Ca3EuN2I2 (space group Pm) | r2SCAN | m_e* (DOS): 0.77 mₑ | effective density of states in the conduction band at room temperature: 1.7e+19 cm^-3 | separation between the lowest conduction band and the next one of the same spin: 0.01 eV | energy separation to the opposite-spin conduction band minimum: 0.19 eV | effective hole mass: 49 mₑ | density-of-states mass m_d* for holes: 18 mₑ
barium manganese arsenide (BaMn2As2) (space group I4/mmm) | optB88-vdW | spin magnetic moment of Mn: 3.34 μ_B [experiment: ordered moment 3.88 μB (for Mn, at 10 K, by neutron diffraction, on a powder)]
B1 Cu1 Ti1 (space group Cmcm) | r2SCAN | lowest Γ-point phonon frequency excluding acoustic modes (imaginary reported as negative): 184.2 1/cm
Ba2 Pd1 Sb2 (space group C2/m) | r²SCAN+rVV10 | DOS(E_F) (with SOC): 0.52 per eV per atom
La3CuSiS7 (space group P63), V on Cu's site | r²SCAN with HSE06 band edges (remark: further charges may be stable) | PL FWHM (300 K, electron capture, initial charge +2): 0.31 eV
Ba1 O16 Ta6 (space group Amm2) | r²SCANh, of the electrons alone, at long wavelengths | refractive index anisotropy (Δn): 0.248 | refractive index: 2.178
Re1 S1 Te1 (space group F-43m) | r2SCAN | static k value: 16
trirutile zinc tantalate, Li_{Zn}, under the most favorable growth conditions for the defect | r²SCAN with HSE06 band edges (remark: further charges may be stable) | energy of formation for net charge -1 with the electron chemical potential at the VBM: 2.35 eV